Computed values

Task: estimate the DFT-r2SCAN result for double perovskite Sr<sub>2</sub>CaTeO<sub>6</sub>.
Answer: cell volume per atom 13.9 Å³/atom
When it is measured, the volume is 13.91 Å³/atom (diffraction).

Q: What does DFT-r2SCAN give for cubic K3Sb [Fm-3m]?
A: The cell volume per atom is 37.8 Å³/atom.
In the lab, it shows a volume of 38.29 Å³/atom (diffraction).

Task: estimate the DFT-PBEsol result for hexagonal ScAuGe [P6<sub>3</sub>mc, #186].
Answer: cell volume per atom 18.2 Å³/atom
As measured, it has a volume of 18.34 Å³/atom (diffraction).

Q: What does DFT-PBE give for HoCuSi [P63/mmc]?
A: The cell volume per atom is 18.4 Å³/atom.
In experiments on it, the volume is 18.17 Å³/atom (diffraction).

Q: What does DFT-r2SCAN give for cubic ScTi<sub>3</sub>Fe<sub>8</sub>Si<sub>4</sub> [Pm-3m, #221]?
A: The cell volume per atom is 11.5 Å³/atom.

Q: What does EAM (force field) give for tetragonal W<sub>7</sub>Ta [P-4m2, #115]?
A: The cell volume per atom is 16.8 Å³/atom.

Q: What does WC give for rutile-type ruthenia (-0.5% uniaxial deformation along [001])?
A: The cell volume per atom is 10.4 Å³/atom.
When unstrained RuO2 (P42/mnm) is measured, the volume is 10.45 Å³/atom (diffraction).

Q: What does r2SCAN+rVV10 give for Ho3Rh2Ge3 [Cmcm]?
A: The cell volume per atom is 19.4 Å³/atom.

Task: estimate the DFT-PBEsol result for zircon-type LuVO4 [I41/amd].
Answer: cell volume per atom 12.7 Å³/atom
When it is measured, the volume is 12.80 Å³/atom (298 K, diffraction).

Q: What does HSE06+D3 give for α-hafnium nitride iodide?
A: The cell volume per atom is 22.9 Å³/atom.

Task: estimate the DFT-r2SCAN result for triclinic Al<sub>3</sub>BO<sub>6</sub> [P-1, #2].
Answer: cell volume per atom 8.2 Å³/atom

Q: What does DFT-r2SCAN give for hexagonal LaCd<sub>2</sub> [P6/mmm, #191]?
A: The cell volume per atom is 26.8 Å³/atom.

Task: estimate the DFT-PBE result for cubic Laves phase Au<sub>2</sub>Na.
Answer: cell volume per atom 20.9 Å³/atom
Experiment gives it a volume of 20.16 Å³/atom (diffraction).

Q: What does HSE06+D3 give for trigonal CuSH [P-3m1, #164]?
A: The cell volume per atom is 13.9 Å³/atom.

Task: estimate the RPBE result for tetragonal Zr<sub>2</sub>Ti<sub>3</sub>N<sub>5</sub> [I4/mmm, #139] ((001) plane strained biaxially by -1.5%).
Answer: cell volume per atom 10.7 Å³/atom

Task: estimate the PET-OMAD-S (machine-learned potential) result for hexagonal HfNbN<sub>2</sub> [P-6m2, #187].
Answer: cell volume per atom 10.9 Å³/atom

Task: estimate the DFT-r2SCAN result for FeB-type YCu [Pnma, #62].
Answer: cell volume per atom 21.5 Å³/atom

Q: What does r2SCAN+D4 give for Si4HBr [P2/m]?
A: The cell volume per atom is 21.9 Å³/atom.

Task: estimate the r2SCAN+rVV10 result for WMoO6 [P21].
Answer: cell volume per atom 12.9 Å³/atom

Q: What does DFT-r2SCAN give for trigonal WSiC<sub>2</sub> [P3m1, #156]?
A: The cell volume per atom is 11.6 Å³/atom.

Q: What does DFT-r2SCAN give for trigonal Ir<sub>3</sub>Pt<sub>2</sub>B<sub>3</sub> [P3m1, #156]?
A: The cell volume per atom is 11.9 Å³/atom.

Task: estimate the DFT-PBE result for CsLiPt3Ga4 [P4/mmm].
Answer: cell volume per atom 22.1 Å³/atom

Task: estimate the r2SCAN+rVV10 result for trigonal Gd<sub>2</sub>SnSe<sub>2</sub>I<sub>4</sub> [P-3m1, #164].
Answer: cell volume per atom 36.7 Å³/atom

Task: estimate the r2SCAN+rVV10 result for rhombohedral Cs<sub>3</sub>Zr<sub>2</sub>Cl<sub>9</sub> [R-3m, #166].
Answer: cell volume per atom 29.8 Å³/atom